Ca7Ge6 (Pnma) | r2SCAN meta-GGA | saturation magnetization 0.018 T | spin polarization at the Fermi level -33 %
K3CaCe2O6 (C2/m) | r2SCAN+U | saturation magnetization 0.057 T | spin polarization at the Fermi level 100 %
Y3Fe2Co6Ni (#166) | r2SCAN meta-GGA | saturation magnetization 0.86 T | spin polarization at the Fermi level -36 %
K6Hg3F14 (P3) | r2SCAN meta-GGA | saturation magnetization 0.052 T
CaEu2MoO6 (#14) | r2SCAN meta-GGA | saturation magnetization 1.21 T | spin polarization at the Fermi level 100 %
La2Zn3Al (#69) | r2SCAN meta-GGA | saturation magnetization 0.044 T | spin polarization at the Fermi level 6 %
MnIn(BF4)F2 (C2) | r2SCAN+U | saturation magnetization 0.36 T
La4Co3MnO12 (#2) | r2SCAN meta-GGA | saturation magnetization 0.51 T | spin polarization at the Fermi level -100 %
La2Zr3Sn4 (#14) | r2SCAN meta-GGA | saturation magnetization 0.081 T | spin polarization at the Fermi level -4 %
MnAuAl2 (P4/mmm) | r2SCAN meta-GGA | saturation magnetization 0.61 T | spin polarization at the Fermi level -24 %
La2U2S9 (Pmma) | r2SCAN meta-GGA | saturation magnetization 0.14 T
K3UPu2S6 (C2/m) | r2SCAN+rVV10 | saturation magnetization 0.47 T
Ba2NiReO6 (Fm-3m) | r2SCAN+U | saturation magnetization 0.27 T | spin polarization at the Fermi level 100 %; vs experimental value: saturation moment per atom 0.1 μB
Cs2CeYSe4 (#164) | r2SCAN+rVV10 | saturation magnetization 0.044 T
Cs5ThSe4 (#12) | r2SCAN+rVV10 | saturation magnetization 0.020 T | spin polarization at the Fermi level 27 %
W3Cr13 (#38) | r2SCAN meta-GGA | saturation magnetization 0.004 T | spin polarization at the Fermi level -1 %